r2SCAN+rVV10 with HSE06 band edges predicts that I4/mcm KN3(112) on I41/amd TiO2(112) has a valence band lineup (KN3 measured from TiO2) of 0.88 eV and a conduction band lineup (KN3 measured from TiO2) of 2.80 eV.
r2SCAN+rVV10 predicts that glassy SnO2-SiO2-ZnO-In2O3 (30.9 mol% SiO2, 16 mol% ZnO and 6.4 mol% In2O3, balance SnO2) (remark: a learned potential made the glass) has a mass density (ρ) of 5.28 g/cm3.
r2SCAN predicts that monoclinic AlB3Ga2N2Sb4 (Cm, no. 8) has a calculated bandgap energy of 0.00 eV.
r2SCAN+U gives orthorhombic CrO4W (Cmmm, no. 65) (T/K = 300) a third-order force as a percentage of the second-order force for classical thermal displacements of 13, a percentage contribution of four-phonon processes to the scattering of heat-carrying phonons of 3 and a coherence contribution to lattice thermal conductivity in percent of 1.
r2SCAN+rVV10 gives Cmcm Ta3N5(001) on I41/a BaMoO4(101) a work per unit area to separate the interface into two free surfaces of 1.33 J m-2, a shortest interatomic distance across the interface of 2.13 angstrom and an interface dipole Δ of 2.96 eV.
r2SCAN gives Pd3Te2 (P-421m) a calculated bandgap energy of 0.00 eV.
full matrix elements in PBEsol, on HSE06's bands gives triclinic BeHgSe5Zn3 (P1, no. 1) (carriers: electrons) a full-matrix-element electron mobility of 590 cm²/(V s).
r2SCAN predicts that cubic GeNiRuZn (F-43m, no. 216) has a free-carrier plasma energy without interband screening of 5.21 eV, a lowest bulk plasmon energy of 19.99 eV, a negative of the ratio of the real to the imaginary part of the permittivity at 633 nm of 0.10, a percentage of solar radiation absorbed by an opaque slab of 44 %, a daylight transmittance of a 10 nm film of 30 % and an average interband ε₂ between 800 and 2500 nm of 26.
PET-OMAD-S (machine-learned potential) gives rhombohedral Lu3O12WY3 (R3, no. 146) a K0 of 135 GPa.
r2SCAN predicts that monoclinic Ga5La5Zn2 (C2/m, no. 12) has an EFG tensor eigenvalue Vzz for Zn of 6.34 ×10²¹ V/m², a η of the EFG at Zn of 0.25, an abs(CQ) for Zn of 18.7 MHz and a maximum zinc nuclear quadrupole resonance (NQR) frequency of 5.54 MHz.
r2SCAN+rVV10 predicts that CuWF8 (P63/mmc) has a V/N of 14.3 Å3/atom.
HSE06 predicts that an Al dopant on a Si site in hydrogenated amorphous silicon, with 10% H (arithmetic mean over sites) (remark: this method missed its lab check in oxides; a learned potential made the glass; only 2 of 6 sites gave a value) has an unrelaxed charge transition level from E_VBM, 0 → -1 in the 0 geometry of 0.83 eV and a vertical trap depth below the conduction band edge for q = 0 → -1 of 0.82 eV.
PBEsol gives Rb2PdCuF6 (Fm-3m) (on the lattice of Rb2PdAgF6) (remark: doubtful: the cells may be in different spin or electronic states, so their differences needn't come from the stated change) a density of electronic states g(E) within roughly 0.2 eV on either side of the Fermi level of 0.258 states/eV per atom.
r2SCAN predicts that BaAu5Sn2 (Immm) has an average QTAIM atomic volume of Ba of 26.5 Å³, an average QTAIM atomic volume of Au of 24.0 Å³ and an average QTAIM atomic volume of Sn of 20.9 Å³.
r2SCAN+rVV10 gives monoclinic ILi3Te (P21/m, no. 11) a shortest Li–Te distance of 2.70 angstrom and a shortest Li–I distance of 2.77 angstrom.
HSE06 gives a Sb dopant on a Si site in quartz (silica) (P3221, no. 154) a 0–0 transition energy for hole capture starting from charge state -1 of 4.13 eV, an E_rel (h⁺ capture at q = -1) of 1.57 eV, a mean phonon energy Eph for capture of a hole by the -1 charge state of 68 meV, a classical activation energy for non-radiative capture of a hole by the defect with charge -1 of 1.04 eV, a peak emission energy Eem for hole capture at charge -1 (if radiative) of 2.56 eV and an emission linewidth at 300 K for hole capture by the -1 charge state of 0.83 eV.
HSE06 gives the (001) facet of orthorhombic In3Te (Pnma, no. 62) (thickness t = 12.9 Å) a work function φ of 3.89 eV.
r2SCAN predicts that tetragonal In6SrY (P4/mmm, no. 123) has a Sr 4d PDOS at EF (states/eV/Sr atom) of 0.46, an Y 4d PDOS at EF (states/eV/Y atom) of 0.73, an In 5s PDOS at EF (states/eV/In atom) of 0.12 and an In 5p PDOS at EF (states/eV/In atom) of 0.33.
r2SCAN predicts that orthorhombic Ir5NiRh6 (Cmmm, no. 65) has an ε2^inter(3 eV) of 17 and an ε2^inter(5 eV) of 4.5.
r2SCAN + SOC predicts that positive charge carriers (holes) in tetragonal Bi2Pd4Sb2Zr3 (I-42m, no. 121) (remark: The undoped crystal's own electrons and holes change the coefficient by 10 μV/K or more up to 10¹⁸ per cm³ at 600 K and up to 10¹⁹ at 900 K, and the second set's often at heavier doping and lower temperature too. Those values, of which some even have their sign reversed, hang on the gap, and on giving electrons and holes the same relaxation time. HSE06 gives these bands a gap of 0.58 eV) has a thermoelectric power at 900 K and a carrier density of 1e+18 cm⁻³ of -21 μV K⁻¹, a thermoelectric power at 900 K and a carrier density of 1e+19 cm⁻³ of 215 μV K⁻¹, a thermoelectric power at 900 K and a carrier density of 1e+20 cm⁻³ of 274 μV K⁻¹ and a thermoelectric power at 900 K and a carrier density of 1e+21 cm⁻³ of 115 μV K⁻¹.
HSE06 + SOC predicts that positive charge carriers (holes) in cubic ordered Mg0.75Hg0.25Te (P-43m, no. 215) has a thermoelectric power at 300 K and a carrier density of 1e+18 cm⁻³ of 517 μV K⁻¹, a thermoelectric power at 300 K and a carrier density of 1e+19 cm⁻³ of 321 μV K⁻¹, a thermoelectric power at 300 K and a carrier density of 1e+20 cm⁻³ of 143 μV K⁻¹ and a thermoelectric power at 300 K and a carrier density of 1e+21 cm⁻³ of 43 μV K⁻¹.
r2SCAN predicts that hexagonal FeS2Ti6 (P-62m, no. 189) has a L* value of 80, a CIE a* of 1, a color parameter b* of 6 and a metric chroma C*ab of 6.
r2SCAN with HSE06 band edges gives Cl on O's site in Cd2P6O17 (P21/c) (site 4e at 0.45 0.64 0.58) (remark: By its imaginary polar vibration the perfect crystal would distort at 0 K, and these numbers are for the undistorted form) a 0–0 transition energy for hole capture starting from charge state -1 of 3.44 eV, an E_rel (h⁺ capture at q = -1) of 1.77 eV, a peak emission energy Eem for hole capture at charge -1 (if radiative) of 1.67 eV and an emission linewidth at 300 K for hole capture by the -1 charge state of 0.80 eV.
MACE-MPA-0 (machine-learned potential) gives a neutral As-on-Pd antisite defect (12-fold site) in tetragonal AsPd5Zr (P4/mmm, no. 123) (28-atom cell, μi = μi(pure element)) a defect formation energy of 1.12 eV.
HSE06 predicts that the (11-20) facet of rhombohedral Ag3Mg4Sn (R-3m, no. 166) (thickness t = 11.8 Å) has a calculated bandgap energy of 0.00 eV.
r2SCAN, without spin-orbit coupling, over all directions predicts that cubic HgIn2O4 (Fd-3m, no. 227) has a CBM effective mass of 0.14 m0.
r2SCAN+U gives orthorhombic Fe2O8V3 (Cmc21, no. 36) a convex hull distance ΔE_hull of 20 meV atom⁻¹ and a calculated density of 4.74 g/cm3.
Measurements on BaClF (P4/nmm) find a volume of 23.25 Å³/atom (diffraction). HSE06+D3 gives matlockite-type barium chloride fluoride (P4/nmm, no. 129) a V/N of 22.6 Å3/atom.
r2SCAN gives ZnGa2TeS3 (P1) a shortest Ga–S distance of 2.29 angstrom, a shortest Zn–S distance of 2.35 angstrom and a shortest Ga–Te distance of 2.59 angstrom.
HSE06 + SOC gives orthorhombic NiSiZr (Pnma, no. 62) an intrinsic Scc(300 K) of -45 μV K⁻¹, an intrinsic Scc(600 K) of -78 μV K⁻¹ and an intrinsic Scc(900 K) of -92 μV K⁻¹.
r2SCAN shifted to the HSE06 gap predicts that orthorhombic BaO7Te2Zn (Ama2, no. 40) has an a-axis refractive index at 589 nm of 2.03, an index of refraction for b-polarized light (589 nm) of 1.94 and a refractive index nc at 589 nm of 2.06.
r2SCAN + SOC gives tetragonal Ni4Rh (I4/m, no. 87) an orbital moment per Ni atom (M ∥ c) of 0.053 Bohr magnetons and a Ni orbital moment for magnetization along the a axis of 0.053 Bohr magnetons.